Computed values

Q: What does HSE give for a (1 0 3)-oriented monoclinic ordered GeSe0.25S0.75 surface [Pm] (outermost layer Ge, subsurface 2 S, from the bulk band edges)?
A: The E_vac − E_CBM is 3.8 eV.

Task: estimate the r2SCAN+rVV10 result for Ca3Y2UAs6 [C2/m].
Answer: theoretical smallest valence-to-conduction band separation at the same k-point 0.76 eV and theoretical band gap with SOC 0.60 eV

Task: estimate the r2SCAN+U result for Ag2NiCl4 [Cmmm].
Answer: energy above the ground-state hull 22 meV/atom and mass density 4.29 g/cc

Q: What does r²SCAN give for rhombohedral AgTi8P4S8 [R-3m]?
A: The mass density is 3.77 g/cc, the energy above the lowest-energy combination of other phases is 60 meV/atom, the E_coh per atom is 5.01 eV per atom and the electronic density of states at the Fermi level N(EF) is 0.51 per eV per atom.

Q: What does r²SCAN give for Cd2AuPuO6 [C2/m]?
A: The energy above the ground-state hull is 23 meV/atom, the E_coh per atom is 4.22 eV per atom, the mass density is 8.54 g/cc and the formation enthalpy with spin-orbit coupling is -1.672 eV per atom.

Q: What does HSE06 + spin-orbit coupling give for conduction-band electrons in trigonal Ba3Bi2MgO9 [P-3m1]?
A: The (S²σ/τ)_max at T = 300 K is 1.6 ×10¹⁰ W/(m K² s), the (S²σ/τ)_max at T = 600 K is 4.5 ×10¹⁰ W/(m K² s) and the (S²σ/τ)_max at T = 900 K is 8.3 ×10¹⁰ W/(m K² s).

Q: What does r²SCAN give for Hf2TiC2 [Pmmn]?
A: The mass density is 10.1 g/cc.

Task: estimate the r²SCAN result for gallium dissolved at low concentration in tetragonal ThRh2Ge2 [I4/mmm] (remark: it replaces Ge).
Answer: dissolution energy at saturation 0.24 eV and relaxation volume ΔV_rel 0.6 Å³ per solute atom

Task: estimate the HISS result for a freestanding sheet of monoclinic ordered Hf0.5Ti0.5PtSe4 [C2] (thickness 1 layer) (remark: doubtful: the result may have an error that comes from the set-up or the analysis).
Answer: E_vac − E_CBM 4.5 eV

Q: What does r²SCAN give for L12 ZrRh3 [Pm-3m]?
A: The formation enthalpy is -0.7 eV per atom.

Task: estimate the r²SCAN result for orthorhombic Y2CuAl [Amm2].
Answer: bare plasma frequency ωpl 3.23 eV, vF,rms 3.23 ×10⁵ m/s, ρ·λ 16.8 ×10⁻¹⁶ Ω m², lowest Drude plasma frequency 2.44 eV, ħω_p (max) 4.22 eV and ρ × λ (best axis) 10.9 ×10⁻¹⁶ Ω m²

Q: What does r2SCAN+rVV10 give for rhombohedral In2ZrNb2S6 [R32]?
A: The bare plasma frequency ωpl is 2.03 eV, the vF,rms is 2.76 ×10⁵ m/s, the ρ·λ is 36.6 ×10⁻¹⁶ Ω m², the lowest Drude plasma frequency is 0.59 eV, the ħω_p (max) is 2.46 eV and the ρ × λ (best axis) is 25.3 ×10⁻¹⁶ Ω m².

Q: What does optB88-vdW give for a (1 0 1)-oriented tetragonal Zr4RuRh surface [P4/mmm] (film thickness 9.4 Å)?
A: The average DOS within approximately ±0.2 eV of the Fermi level is 0.872 states/eV per atom.

Task: estimate the r2SCAN+U+rVV10 result for tetragonal Ca3Fe2O5Br2 [I4/mmm].
Answer: NN Fe–O separation 1.88 Å, NN Ca–O separation 2.39 Å and NN Fe–Br separation 3.03 Å

Task: estimate the r2SCAN + spin-orbit coupling result for rhombohedral CsK2CoH6 [R-3].
Answer: valence-band spin-orbit splitting ΔSO 0.10 eV, VB spin splitting 0.00 meV, linear spin-splitting coefficient for holes 0.00 eV Å, conduction band spin-splitting energy 0.00 meV and spin-splitting coefficient α for conduction electrons 0.00 eV Å

Task: estimate the r²SCAN result for hexagonal Co2Ta9S6 [P-62m].
Answer: max. atomic-sphere spin moment ms 0.96 Bohr magnetons

Task: estimate the r²SCAN result for Ti [P6/mmm] (-1.5% uniaxial strain along [0001]) (remark: without LO-TO splitting).
Answer: highest-frequency Γ mode without LO–TO splitting 239 1/cm

Q: What does r²SCAN give for La2Ni2SbP [P-6m2]?
A: The volume-specific absorption cross-section σ_abs/V of a small sphere in H₂O (400–700 nm) is 17 μm²/μm³ and the volume-specific absorption cross-section σ_abs/V of a small sphere in H₂O (700–1350 nm) is 6.3 μm²/μm³.

Task: estimate the r²SCAN result for orthorhombic TiV2Cr [Immm].
Answer: 11 component of the elastic stiffness tensor in Voigt notation 159 GPa, 12 component of the elastic stiffness tensor in Voigt notation 42.4 GPa, 13 component of the elastic stiffness tensor in Voigt notation 73.1 GPa, 22 component of the elastic stiffness tensor in Voigt notation 175 GPa, 23 component of the elastic stiffness tensor in Voigt notation 99.9 GPa and 33 component of the elastic stiffness tensor in Voigt notation 209 GPa

Q: What does HSE give for diffusion of interstitial zirconium in θ-Al2O3 (q=+2)?
A: The ΔEm ([0 0 1] direction) is 1.83 eV.

Task: estimate the HSE06 + spin-orbit coupling result for valence-band holes in triclinic Sr2WN3 [P-1].
Answer: (S²σ/τ)_max at T = 300 K 10 ×10¹⁰ W/(m K² s), (S²σ/τ)_max at T = 600 K 9.7 ×10¹⁰ W/(m K² s) and (S²σ/τ)_max at T = 900 K 7.7 ×10¹⁰ W/(m K² s)

Q: What does r²SCAN give for a (1 0 0)-oriented cubic TiVF6 surface [Fm-3m]?
A: The surface formation energy is 0.5 J/m².

Task: estimate the HSE06 + spin-orbit coupling result for electrons in Ag2PO3F [C2/c].
Answer: S (900 K, doping 1e+18 cm⁻³) -541 μV/K, S (900 K, doping 1e+19 cm⁻³) -344 μV/K and S (900 K, doping 1e+20 cm⁻³) -159 μV/K

Q: What does HSE06+D3 give for orthorhombic Y2Te3 [Immm]?
A: The net magnetization is 0.0 Bohr magnetons per atom.

Task: estimate the r2SCAN+rVV10 and r2SCAN result for orthorhombic BaZnSnS4 [Fdd2] (remark: signs depend on the cell's orientation).
Answer: piezoelectric stress coefficient e15 -0.03 C/m2, piezoelectric stress coefficient e24 -0.01 C/m2, piezoelectric stress coefficient e31 0.06 C/m2, piezoelectric stress coefficient e32 -0.01 C/m2 and piezoelectric stress coefficient e33 -0.03 C/m2

Q: What does r²SCAN give for monoclinic Ce5N4F [C2/m]?
A: The mean Ce Bader volume is 19.2 Å^3, the mean N Bader volume is 14.5 Å^3 and the mean F Bader volume is 11.7 Å^3.

Q: What does HSE give for nitrogen on the oxygen site (N(O)) (2-fold site) in tetragonal TiO2 [I4/m] (substituted fraction x = 1/24)?
A: The theoretical widest band gap in the vicinity of the Fermi level is 2.124 eV, the theoretical energy separation between the highest filled and lowest empty states is 2.124 eV, the total spin moment ms of the cell is 1 Bohr magnetons and the highest spin magnetic moment among all atomic sites is 0.575 Bohr magnetons.
Experiment gives undoped TiO2 (tetragonal) a band gap of 3.05 eV.

Task: estimate the PBE+U result for α-NaVO3 [C2/c].
Answer: formation enthalpy -2.4 eV per atom
Experiment gives NaVO3 (C2/c) a formation enthalpy of -1148 kJ/mol (298 K, Barin's thermochemical tables).

Q: What does GGA-PBEsol give for tetragonal BaAgPSe4 [I-4] (remark: doubtful: it relaxed to a cell whose proportions differ from the given one's by over 8%)?
A: The lowest Γ-point phonon frequency excluding acoustic modes (imaginary reported as negative) is -29.06 1/cm, the power reflection coefficient at 589 nm is 21.51 %, the real refractive index (589 nm) is 2.670, the extinction coefficient at 589 nm is 0.373, the real refractive index (193 nm) is 1.929 and the extinction coefficient at 193 nm is 1.445.

Q: What does r2SCAN + spin-orbit coupling give for conduction-band electrons in triclinic Nb2Se9 [P-1] (remark: The undoped crystal's own electrons and holes change the coefficient by 10 μV/K or more up to 10¹⁹ per cm³ at 900 K, and the second set's often at heavier doping and lower temperature too. Those values hang on the gap, and on giving electrons and holes the same relaxation time. r2SCAN usually makes a gap too narrow. HSE06 gives these bands a gap of 1.48 eV)?
A: The S (300 K, doping 1e+18 cm⁻³) is -622 μV/K, the S (300 K, doping 1e+19 cm⁻³) is -424 μV/K, the S (300 K, doping 1e+20 cm⁻³) is -233 μV/K and the S (300 K, doping 1e+21 cm⁻³) is -74 μV/K.

Q: What does r²SCAN give for orthorhombic Mg4PdPt5 [Pmmm]?
A: The density of states at the Fermi energy including spin-orbit interaction is 0.40 per eV per atom.

Q: What does r²SCAN give for cubic CdPb7 [Fm-3m]?
A: The bulk modulus K is 44 GPa.